Computed values

r2SCAN and r2SCAN+rVV10 predicts that Ba2LaGaS5 (P-1) has a high-frequency dielectric constant ε_∞ of 4.94, an ionic dielectric constant of 7.15, an optical refractive index of 2.22, a n_max − n_min of 0.074, a sub-bandgap reflectance of 0.144 and an electronic polarizability volume of 33.5 Å³ per formula unit. HSE06 predicts that In3AsO7 (C222_1) has a high-frequency dielectric constant ε_∞ of 4.16, an optical refractive index of 2.04, a n_max − n_min of 0.032, a sub-bandgap reflectance of 0.117 and an electronic polarizability volume of 15.3 Å³ per formula unit. HSE06 gives CsDySiS4 (P2_12_12_1) a high-frequency dielectric constant ε_∞ of 4.22, an optical refractive index of 2.05, a n_max − n_min of 0.192, a sub-bandgap reflectance of 0.119 and an electronic polarizability volume of 22.7 Å³ per formula unit. LDA gives monoclinic La2Ti2O7 a high-frequency dielectric constant ε_∞ of 5.79. HSE06 gives Na2C3O2 (C2/c) a high-frequency dielectric constant ε_∞ of 2.51, an optical refractive index of 1.58, a n_max − n_min of 0.268, a sub-bandgap reflectance of 0.051 and an electronic polarizability volume of 7.46 Å³ per formula unit. r²SCAN predicts that MgZnSeS (P3m1) has a high-frequency dielectric constant ε_∞ of 4.92, an ionic dielectric constant of 2.93, an optical refractive index of 2.22, a n_max − n_min of 0.051, a sub-bandgap reflectance of 0.143 and an electronic polarizability volume of 12.3 Å³ per formula unit. r²SCAN predicts that CuAuS (Cmcm) has a high-frequency dielectric constant ε_∞ of 10.0, an ionic dielectric constant of 2.67, an optical refractive index of 3.16, a n_max − n_min of 0.927, a sub-bandgap reflectance of 0.270 and an electronic polarizability volume of 11.1 Å³ per formula unit. HSE06, on the structure from r2SCAN+U predicts that Na6Cu3Ti2GeO12 (P-1) has a high-frequency dielectric constant ε_∞ of 3.75. r²SCAN predicts that Sr3Cu2Sc2O5S2 (I4/mmm) has a high-frequency dielectric constant ε_∞ of 5.09, an ionic dielectric constant of 40.7, an optical refractive index of 2.26, a n_max − n_min of 0.132, a sub-bandgap reflectance of 0.149 and an electronic polarizability volume of 29.6 Å³ per formula unit. HSE06 gives Ba2(BO3)Br (P-3m1) a high-frequency dielectric constant ε_∞ of 2.99, an optical refractive index of 1.73, a n_max − n_min of 0.037, a sub-bandgap reflectance of 0.071 and an electronic polarizability volume of 14.0 Å³ per formula unit. HSE06 gives Fe3O2F2 (Pmma) a high-frequency dielectric constant ε_∞ of 3.47, an optical refractive index of 1.86, a n_max − n_min of 0.108, a sub-bandgap reflectance of 0.091 and an electronic polarizability volume of 9.05 Å³ per formula unit. HSE06 gives CsMo2O2(PO4)(P2O7) (P2/c) a high-frequency dielectric constant ε_∞ of 2.88, an optical refractive index of 1.70, a n_max − n_min of 0.095, a sub-bandgap reflectance of 0.067 and an electronic polarizability volume of 26.5 Å³ per formula unit. r2SCAN and r2SCAN+rVV10 predicts that Ba2S3 (I4_1md) has a high-frequency dielectric constant ε_∞ of 4.90, an ionic dielectric constant of 7.92, an optical refractive index of 2.21, a n_max − n_min of 0.058, a sub-bandgap reflectance of 0.142 and an electronic polarizability volume of 19.2 Å³ per formula unit. HSE06 gives CuNiFe4O8 (C2/m) a high-frequency dielectric constant ε_∞ of 5.43, an optical refractive index of 2.33, a n_max − n_min of 0.087, a sub-bandgap reflectance of 0.159 and an electronic polarizability volume of 20.9 Å³ per formula unit. HSE06 predicts that SrZnOS (Cmc21) has a high-frequency dielectric constant ε_∞ of 4.05, an optical refractive index of 2.01, a n_max − n_min of 0.144, a sub-bandgap reflectance of 0.113 and an electronic polarizability volume of 9.38 Å³ per formula unit. r2SCAN and HSE06 predicts that Na2Cu3Ge4O12 (P-1) has a high-frequency dielectric constant ε_∞ of 3.24, an ionic dielectric constant of 5.64, an optical refractive index of 1.80, a n_max − n_min of 0.143, a sub-bandgap reflectance of 0.082 and an electronic polarizability volume of 26.3 Å³ per formula unit. r2SCAN and HSE06 predicts that Y5Ru2O12 (C2/m) has a high-frequency dielectric constant ε_∞ of 5.27, an ionic dielectric constant of 9.74, an optical refractive index of 2.29, a n_max − n_min of 0.693, a sub-bandgap reflectance of 0.154 and an electronic polarizability volume of 34.9 Å³ per formula unit. r2SCAN+U and HSE06 predicts that murdochite-type Ni6MnO8 has a high-frequency dielectric constant ε_∞ of 5.00, an ionic dielectric constant of 5.61, an optical refractive index of 2.24, a n_max − n_min of 0.000, a sub-bandgap reflectance of 0.146 and an electronic polarizability volume of 19.7 Å³ per formula unit. HSE06 predicts that Lu2ZrO5 (Cmcm) has a high-frequency dielectric constant ε_∞ of 3.49, an optical refractive index of 1.87, a n_max − n_min of 0.057, a sub-bandgap reflectance of 0.092 and an electronic polarizability volume of 12.9 Å³ per formula unit. Experimentally, Li2O (Fm-3m) has an electronic permittivity of 2.68 (infrared reflectivity). Experimentally, Li2O (antifluorite (C1), Fm-3m) has a refractive index of 1.644 (at 589 nm). r²SCAN gives Li2O (P4_2/mnm) a high-frequency dielectric constant ε_∞ of 2.81, an ionic dielectric constant of 4.30, an optical refractive index of 1.68, a n_max − n_min of 0.126, a sub-bandgap reflectance of 0.064 and an electronic polarizability volume of 2.52 Å³ per formula unit. HSE06 predicts that Mg3PtO2(BO3)2 (C2/m) has a high-frequency dielectric constant ε_∞ of 3.63, an optical refractive index of 1.91, a n_max − n_min of 0.235, a sub-bandgap reflectance of 0.097 and an electronic polarizability volume of 15.3 Å³ per formula unit. r²SCAN predicts that CsPO2F2 (Pnma) has a high-frequency dielectric constant ε_∞ of 2.09, an ionic dielectric constant of 2.43, an optical refractive index of 1.45, a n_max − n_min of 0.045, a sub-bandgap reflectance of 0.033 and an electronic polarizability volume of 7.32 Å³ per formula unit. HSE06 gives RbVOF3 (Pbam) a high-frequency dielectric constant ε_∞ of 2.29, an optical refractive index of 1.51, a n_max − n_min of 0.040, a sub-bandgap reflectance of 0.042 and an electronic polarizability volume of 6.92 Å³ per formula unit. HSE06 gives Ba2HfS4 (I4/mmm) a high-frequency dielectric constant ε_∞ of 5.80, an optical refractive index of 2.41, a n_max − n_min of 0.091, a sub-bandgap reflectance of 0.171 and an electronic polarizability volume of 28.0 Å³ per formula unit.